Computed values

formula	symmetry	system	observed	functional	remark	result
InGa2BAs4	Pmm2, orthorhombic	-	-	r²SCAN+SOC	doubtful: it includes the strain energy of another functional's geometry	formation enthalpy -0.2 eV/atom
LaAuZn2Ga	Imm2, orthorhombic	-	-	r²SCAN	-	ε2^inter(3 eV) 7.1; ε2^inter(5 eV) 8.2
BaAu4Ga2Al	R-3m, rhombohedral	-	-	r²SCAN	-	perceptual lightness L* 84; a* value 1; CIELAB b* -1; CIELAB chroma C* 1
ordered Hf0.5Zr0.5O2	Cmmm, orthorhombic	-	-	r²SCAN with spin–orbit coupling	-	valence-band spin-splitting energy 0.00 meV; valence-band spin-splitting coefficient α 0.00 eV Å; conduction-band spin splitting 0.00 meV; linear spin-splitting coefficient of the conduction band 0.00 eV Å
YRh4Ga2Al	R-3m	-	-	r²SCAN	-	average interband contribution to Im(ε) in the 800–2500 nm range 26
calcite-type VBO3	R-3c	double counting: following, kelvin: 600	-	r²SCAN+DMFT at 600 K	-	magnetic-ion contribution to the states at the poorer edge of the DMFT gap (0 if there is no gap or a wide band sets it) 91 %
Ag2CdGeS4	Pna21	-	-	AMSET without the carriers' screening of phonons (r²SCAN's bands fitted to HSE06's, with spin-orbit coupling)	-	hole mobility at 600 K (AMSET) 3 cm²/(V s); peak thermoelectric power factor (PF) for holes calculated with AMSET at 600 K 4.3 μW/(cm K²); AMSET-predicted Seebeck coefficient α at nh = 10¹⁹ cm⁻³ and T = 600 K 487 uV/K; peak p-type ZT at 600 K with an assumed lattice thermal conductivity 0.23; AMSET hole mobility along the second-best axis at 600 K 3 cm²/(V s); polar optical phonon scattering rate of holes in the pure crystal at 600 K 284.6 per ps
Na2Sc(CO3)(PO4)	P21/m	-	-	r²SCAN	-	C–O nearest-neighbor distance 1.25 Å; P–O nearest-neighbor distance 1.53 Å; Sc–O nearest-neighbor distance 2.09 Å; Na–O nearest-neighbor distance 2.24 Å
rhombohedral antimony telluride	R-3m, rhombohedral	-	volume 31.97 Å³/atom (302 K, diffraction)	OFR2	-	atomic volume 33 A^3/atom
Hf33.33O66.67 glass	-	S dopant on an O site (S_O), site-averaged, EF at the VBM, relative to orthorhombic S8 and O2 molecules	-	r²SCAN	the same calculation in HSE06 failed its lab check; a learned potential made the glass	formation energy of the +1 charge state 3.28 eV; formation energy of the 0 charge state 4.14 eV; formation energy of the -1 charge state 8.16 eV
Sc2IrPt3Ge4	P-4m2	-	-	r²SCAN	-	formation enthalpy -0.8 eV/atom
Sr3In2Sn2	Immm, orthorhombic	-	-	r²SCAN	-	modulus of elasticity in shear 23.9 GPa; E 58.7 GPa; Poisson's ratio σ 0.23; ρ 5.07 g/cm^3; bulk modulus 35.6 GPa; universal anisotropy index A^U 0.42
FeGe2O4	Imma, orthorhombic	-	-	r²SCAN+U	-	effective mass of electrons along the crystallographic b axis 0.75 m_0; effective electron mass in the a direction 1.3 m_0; electron effective mass along c 1.7 m_0
La2AlSn	Amm2, orthorhombic	-	-	r²SCAN	-	magnetic polarization J 0.096 T; spin polarization at EF 26 %
As4SiS8	F-43m	-	-	r²SCAN+D4	-	lowest optical phonon frequency at Γ (imaginary shown as negative) 48.79 cm⁻¹; relative permittivity εr (electronic contribution, averaged over directions) 10.14; orientationally averaged refractive index in the long-wavelength limit 3.184; refractive index difference ne − no 0.000
CoIrNiPtCu6	Pm, monoclinic	SL with (m, n) = (1, 1)	-	PET-OMat-S (machine-learned potential)	-	GH 72.01 GPa; aggregate Young's modulus Y (VRH) 189.6 GPa; maximum zone-centre phonon frequency ω_max of the modelled cell 258.7 cm⁻¹; Voigt-Reuss-Hill Poisson ratio ν_VRH 0.316; polycrystalline longitudinal elastic wave velocity vl 4.743 km s⁻¹; polycrystalline transverse sound velocity 2.458 km s⁻¹